First-principles data

formula & space group & system & method & remark & result & measured \\
\hline
hexagonal NiSbZr & #187 & - & r2SCAN & - & electrons per atom (filled shells, Zr 4d) 3.2; band centre from the Fermi level (filled shells, Zr 4d) -2.29 eV; electrons per atom (filled shells, Ni 3d) 9.0; band centre from the Fermi level (filled shells, Ni 3d) -2.00 eV; electrons per atom (filled shells, Sb 5s) 1.5; band centre from the Fermi level (filled shells, Sb 5s) -10.67 eV & - \\
Sc4SeS3 & Cmmm & - & r2SCAN & - & shear modulus 56 GPa; Young's modulus 141 GPa & - \\
orthorhombic GaK$_2$NaSb$_2$ & #72 & - & r2SCAN+rVV10 shifted to the HSE06 gap & - & refractive index at long wavelengths 2.85; electronic permittivity 8.15; refractive index at 589 nm 3.47; birefringence at long wavelengths 0.256; birefringence at 589 nm 0.522; onset of direct absorption at 1 per μm 1.59 eV & - \\
orthorhombic Ni$_6$SiZn$_5$ & #71 & - & r2SCAN & - & interband ε2 (0.5 eV) 51; interband ε2 (0.75 eV) 47; interband ε2 (1 eV) 22; interband ε2 (1.25 eV) 18; interband ε2 (1.5 eV) 18; interband ε2 (2 eV) 13 & - \\
Nb$_3$Sn (110)/NiB (010) interface & - & - & r2SCAN+rVV10 & - & work of separation 3.86 J/m²; shortest distance across 2.29 Å; contact potential -1.43 eV & - \\
C5H3ClN2O2 & P21/c & - & r2SCAN+rVV10 & - & electron mass (along b) 3.0 m_e; electron mass (at 4° from c) 4.7 m_e; electron mass (at 4° from the normal to the bc plane) 45 m_e & - \\
monoclinic Br$_8$Ga$_2$Zn & #12 & - & r2SCAN+rVV10 & - & hole mass (along b) 0.98 m_e; hole mass (at 31° from [101]) 5.0 m_e; hole mass (at 9° from [10−1]) 8.8 m_e & - \\
Bi2Se2S & R3m & at 300 K & r2SCAN+rVV10 & - & median free path (heat carriers) 34 nm; median speed (heat carriers) 1.5 km/s; median lifetime (heat carriers) 20 ps & - \\
orthorhombic KPdPu$_2$S$_4$ & #63 & - & r2SCAN & - & magnetisation 0.55 T; spin polarisation at Fermi level 85 % & - \\
melt-quenched amorphous B$_{0.57}$Mg$_{0.31}$Si$_{0.12}$O$_{1.405}$ & - & - & r2SCAN with HSE06's shift & a learned potential made the glass & computed Tauc gap 6.713 eV; refractive index at 633 nm 1.551 & - \\
rocksalt dysprosium antimonide & - & Sb-121 Moessbauer spectrometry & r2SCAN+rVV10 & - & isomer shift against InSb (Sb) 1.46 mm/s; quadrupole coupling (Sb) 0.00 mm/s & - \\
hexagonal CN$_2$O$_2$Y$_2$ & #194 & - & r2SCAN & - & bulk modulus 130 GPa & - \\
La2In3Ge3 & Pmmm & - & r2SCAN & - & states at the Fermi level 0.51 per eV per atom & - \\
tetragonal Cu$_4$Pd$_5$Ti & #123 & - & r2SCAN & - & formation energy -0.3 eV/atom & - \\
trigonal GaHPRb & #156 & (11$\bar{2}$0) face, 7.9 Å film & PBEsol & - & surface energy 0.4 J/m2 & - \\
AgCuTiTe3 & C2/m, #12 & - & r2SCAN+rVV10 & - & shear modulus 22.9 GPa; Young's modulus 59.1 GPa; Poisson ratio 0.29; density 6.79 g/cm³; hydrostatic bulk modulus 44.8 GPa; universal anisotropy index 1.1 & - \\
Sn3PtS5Te3 & Cm & Al substituting for Sn (site 1 of 3), 1 in 6 & rVV10 & - & substitution energy -1.1 eV & - \\
rhombohedral CoGa$_4$Pd$_2$Y & #166 & - & r2SCAN & - & bulk modulus 113 GPa & - \\
cubic HfO$_3$Ra & #221 & temperature: 300, mass of: Hf, mass: 118.7 & Boltzmann equation in the hybrid HSE06, with Hf's mass set to 118.7 & - & share of the lattice thermal conductivity that is tunnelling between modes at 300 K by the Boltzmann equation in HSE06, with one element's mass changed 2.28 %; share of the heat-carrying phonons' scattering that is by four-phonon collisions at 300 K by the Boltzmann equation in HSE06, with one element's mass changed 7.0 %; free path beyond which half of the heat is carried at 300 K by the Boltzmann equation in HSE06, with one element's mass changed 23.0 nm; lattice thermal conductivity along a at 300 K by the Boltzmann equation in HSE06, with one element's mass changed 11.20 W/(m K); lattice thermal conductivity along b at 300 K by the Boltzmann equation in HSE06, with one element's mass changed 11.20 W/(m K); lattice thermal conductivity along c at 300 K by the Boltzmann equation in HSE06, with one element's mass changed 11.20 W/(m K) & - \\
tetragonal Ag$_2$F$_6$Pd & #136 & valence-band holes & r2SCAN with spin–orbit coupling & The undoped crystal's own electrons and holes change the coefficient by 10 μV/K or more up to 10¹⁸ per cm³ at 600 K and up to 10²⁰ at 900 K, and the second set's often at heavier doping and lower temperature too. Those values, of which some even have their sign reversed, hang on the gap, and on giving electrons and holes the same relaxation time. r2SCAN usually makes a gap too narrow; The holes are so heavy that they may hop rather than move in bands, which the calculation assumes & highest power factor over relaxation time (300 K) 15 ×10¹⁰ W/(m K² s); highest power factor over relaxation time (600 K) 17 ×10¹⁰ W/(m K² s); highest power factor over relaxation time (900 K) 18 ×10¹⁰ W/(m K² s) & - \\
rhombohedral LiMoO$_2$ & #166 & - & HSE06 & - & computed least direct gap 2.98 eV & - \\
tetragonal CoFeSi$_2$Zr & #119 & - & r2SCAN & - & unscreened plasma energy of free electrons 4.06 eV; least unscreened plasma energy over polarisations 3.54 eV; lowest plasmon 19.53 eV; sunlight absorbed by an opaque piece 48 %; daylight through a 10 nm film 34 %; width of hyperbolic range 0.00 eV & - \\
CsRb3In2I6 & C2/m & - & r2SCAN+rVV10 & - & electrons per atom (filled shells, In 5p) 0.9; electrons per atom (filled shells, I 5p) 5.6; band centre from the valence band top (filled shells, I 5p) -1.43 eV & - \\
triclinic C$_{11}$H$_{13}$N$_2$O$_2$PS & #2 & - & r2SCAN+rVV10 shifted to the HSE06 gap & - & refractive index at 589 nm (at 45° from a) 1.67; refractive index at 589 nm (at 46° from c) 1.87; refractive index at 589 nm (at 25° from b) 1.93 & - \\
tetragonal AuTi$_3$ & #123 & +1% biaxial strain in the (001) plane & HSE12s & - & volume 17 Å³/atom & unstrained AuTi3 (Pm-3m): volume 17.83 Å³/atom (diffraction) \\
orthorhombic AgLaPt$_3$Y$_3$ & #25 & - & r2SCAN & - & density 9.69 g/cm³; energy above competing phases 32 meV/atom; states at Fermi level 0.68 per eV per atom & - \\
CaPd3Au2 & P6/mmm & - & r2SCAN & - & quadrupole coupling size (Pd) 104 MHz; highest NQR line (Pd) 30.8 MHz & - \\
cubic Ba$_2$InO$_6$Ru & #225 & - & r2SCAN & - & formation energy -2.2 eV/atom & - \\
monoclinic Mg$_2$O$_8$SnWZn$_2$ & #12 & - & r2SCAN+rVV10 & - & density of states within about 0.4 eV of the Fermi level 0.205 states/eV per atom & - \\
orthorhombic Ag$_2$GeS$_3$ & #36 & native Ag interstitial (Ag$_{\mathrm{i}}$), in the growth that favours it most & r2SCAN with HSE06 band edges & - & formation energy with Fermi level in mid gap 0.73 eV & - \\
rhombohedral ordered Sc$_{0.5}$Al$_{0.5}$N & #166 & - & LAK & - & volume 10 Å³/atom & - \\
Ir (111) bonded to BaO-ended cubic perovskite-structured BaSnO$_3$ (001) & - & - & r2SCAN+rVV10 & the interface didn't stay intact; this method failed a lab check: a work of adhesion's change between two substrates & work of separation 0.81 J/m²; work of adhesion (at most twice the metal's surface energy) 0.81 J/m²; contact angle 136 degrees & - \\